Computed values

HSE06+D3 predicts that AlSBr (C2/m) has a lowest optical phonon at the zone centre (negative if imaginary) of 42.25 cm⁻¹.

DFT-r2SCAN gives Ti3Ni2In (P4/mmm) a calculated band gap of 0.00 eV.

r2SCAN + spin-orbit coupling gives beta-PbO2 (remark: The undoped crystal's own electrons and holes change the coefficient by 10 μV/K or more up to 10²⁰ per cm³ at 300 K, up to 10²¹ at 600 K and up to 10²¹ at 900 K, and the second set's often at heavier doping and lower temperature too. Those values, of which some even have their sign reversed, hang on the overlap, and on giving electrons and holes the same relaxation time. r2SCAN can close a real gap. HSE06 gives these bands a gap of 0.07 eV) a undoped conductivity over relaxation time (a, 300 K) of 8.5 ×10¹⁸ per Ω m s, a undoped conductivity over relaxation time (a, 600 K) of 14 ×10¹⁸ per Ω m s, a undoped conductivity over relaxation time (a, 900 K) of 20 ×10¹⁸ per Ω m s, a undoped conductivity over relaxation time (c, 300 K) of 11 ×10¹⁸ per Ω m s, a undoped conductivity over relaxation time (c, 600 K) of 17 ×10¹⁸ per Ω m s and a undoped conductivity over relaxation time (c, 900 K) of 24 ×10¹⁸ per Ω m s.

r2SCAN+rVV10 predicts that amorphous Si61H34C5 at 2.059 g/cm³ (remark: a learned potential made the glass; the alloy has partly unmixed) has a mean Born charge (C) of -0.40 e, a mean Born charge (H) of -0.27 e and a mean Born charge (Si) of 0.19 e.

DFT-HSE06 predicts that a (100)-oriented surface of Na2LiBe2F7 (P-42_1m) (F termination above Na, from the bulk band edges) has a surface electron affinity of 1.39 eV.

B3LYP predicts that EuGe2-type SrGe2 has a lattice constant a of 4.174 Å and a lattice constant c of 5.291 Å. In the lab, it shows a = 4.104, c = 5.165 Å (experimental value quoted from Evers et al.).

DFT-r2SCAN gives Sr2MgNiIn6 (P-3m1) (remark: metallic, and in good metals electrons carry most of the heat) a bulk over shear modulus of 2.14, a longitudinal sound speed of 3.51 km/s, a transverse sound speed of 1.88 km/s, a mean sound speed of 2.10 km/s, a Debye temperature of 210 K and a minimum lattice thermal conductivity of 0.46 W/(m K).

DFT-r2SCAN gives Zr2NiPdAg2In2 (P-4m2) a permittivity at 633 nm (ε1) of 3.6 and a permittivity at 633 nm (ε2) of 13.

DFT-r2SCAN gives La3Ni4 (Cmcm) a formation energy of -0.27 eV per atom.

DFT-r2SCAN gives SrSc5Al3 (P6_3/mcm) a bulk modulus of 60 GPa.

DFT-r2SCAN predicts that Rh4IrPd (P4/mmm) has a states at the Fermi level per eV per atom of its element (Rh 4d) of 1.54, a states at the Fermi level per eV per atom of its element (Ir 5d) of 0.85 and a states at the Fermi level per eV per atom of its element (Pd 4d) of 1.26.

DFT-r2SCAN predicts that a P-on-Se substitution in KBiSeTe (R3m) (1 in every 7 substituted) has a net spin moment of the cell of 0.950 μB and a largest spin moment on one atom of 0.238 μB.